Computed values

K2CdAu4S4 (Ibam, orthorhombic) was studied in r2SCAN (remark: without LO-TO splitting), where its maximum zone-center phonon frequency (no LO-TO splitting) equals 353 cm^-1.
MnNi9Ga2 (P4/mmm, tetragonal) was studied in r2SCAN, where its manganese 3d density of states at the Fermi energy per eV per manganese atom equals 0.38, its nickel 3d density of states at the Fermi energy per eV per nickel atom equals 0.56, its gallium 4s density of states at the Fermi energy per eV per gallium atom equals 0.10 and its gallium 4p density of states at the Fermi energy per eV per gallium atom equals 0.17.
PdPt4 (Immm, orthorhombic) was studied in r2SCAN, where its distance between nearest platinum atoms equals 2.76 angstrom and its distance between nearest palladium atoms equals 2.78 angstrom.
Within r2SCAN+SOC, LaFeRhGe2 (I-4m2) is found to have an orbital moment μ_L of Fe with magnetisation parallel to [1 −1 0] of 0.075 Bohr magnetons and an orbital moment μ_L of Rh with magnetisation parallel to [1 −1 0] of 0.000 Bohr magnetons.
Within r2SCAN+D3(BJ)-ATM, a neutral Ge vacancy defect in Sr3GeO5 (P-43m, cubic) (36-atom host supercell, chemical potentials taken from the elemental phases) is found to have a formation enthalpy of 10.4 eV.
Within HSE06, CaMnF4 (C2/c, monoclinic) is found to have a calculated band gap E_g of 5.4 eV.
Within HSE06, CsK5As2 (P3m1, trigonal) is found to have a calculated band gap E_g of 0.6 eV.
plumboselite (Pb3O2(SeO3)) was studied in r2SCAN+rVV10 and r2SCAN, where its elastic constant C44 equals 15.5 GPa, its elastic constant C55 equals 17.8 GPa and its elastic constant C66 equals 25.1 GPa.
Within r2SCAN+U shifted to the HSE06 gap, TlNiGaO4 (Imma, orthorhombic) is found to have an index of refraction along a at a wavelength of 589 nm of 2.23, an index of refraction for b-polarized light (589 nm) of 2.23 and a refractive index along the c axis at 589 nm of 2.25.
FeP4O12 (C2/c) was studied in r2SCAN+U, where its energy separation to the next valence band of the same spin equals 0.00 eV.
Experimentally, Hf2SnC (P63/mmc) has a Young's modulus of 237 GPa. hafnium tin carbide MAX phase (P6_3/mmc, hexagonal) was studied in rVV10, where its G (polycrystalline average) equals 82.8 GPa, its isotropic Young's modulus equals 207 GPa, its ν_iso equals 0.248, its elastic constant C11 equals 233 GPa, its elastic constant C12 equals 62.7 GPa and its elastic constant C13 equals 101 GPa.
Ag3In2O4 (R-3m, rhombohedral) was studied in r2SCAN, where its ΔE_f equals -1.1 eV atom⁻¹.